[r²SCAN+U] CeH2CP2O6 (C2/m): cell volume per atom = 12 Å^3/atom; vs measured: volume = 12.24 Å³/atom (296 K, diffraction)
[DFT (r2SCAN)] ZrTi2C2 (R-3m): average atomic basin volume of zirconium from Bader analysis = 11.5 Å3, average atomic basin volume of titanium from Bader analysis = 13.6 Å3, average atomic basin volume of carbon from Bader analysis = 14.2 Å3
[DFT (r2SCAN)] Ca3Cu2Sn4 (No. 12) (remark: metallic, and in good metals electrons carry most of the heat): bulk-to-shear modulus ratio = 1.98, longitudinal sound velocity = 4.04 km s⁻¹, transverse sound velocity = 2.22 km s⁻¹, mean sound speed = 2.47 km s⁻¹, T_Debye = 254 K, minimum lattice thermal conductivity = 0.56 W m⁻¹ K⁻¹
[DFT (r2SCAN)] Ba2RhZn4 (No. 139): bulk modulus = 38 GPa